Simulation summary

When Bi4Te5 (P-3m1) is measured, the formation enthalpy is -149.2 kJ/mol (powder, 298 K, EMF of concentration cells). At the r2SCAN+rVV10 level, Bi4Te5 (space group P4/mmm) shows an energy of formation of 0.0 eV per atom. According to SCAN+rVV10, tetragonal AsO₂Sc₂ (space group I4/mmm) has an energy of formation of -2.9 eV per atom. According to BLYP, orthorhombic KSSeTl (space group I2₁2₁2₁) (remark: doubtful: it relaxed to a cell whose proportions differ from the given one's by over 8%) has an energy of formation of -0.7 eV per atom. According to PET-OMAD-S+D3(BJ) (machine-learned potential), monoclinic SSb₄Se₄Te (space group P2/m) has an energy of formation of -0.2 eV per atom. At the MACE-MPA-0 (machine-learned potential) level, K2AgIrH6 (space group P-3m1) shows an energy of formation of -0.3 eV per atom. At the r2SCAN meta-GGA level, YbAgSi (space group P-62m) shows an energy of formation of -0.5 eV per atom. At the r2SCAN meta-GGA level, orthorhombic AgAsCaO₄ (space group Cmcm) shows an energy of formation of -1.8 eV per atom. At the r2SCAN meta-GGA level, tetragonal GeVZr (space group I4/mmm) shows an energy of formation of -0.8 eV per atom.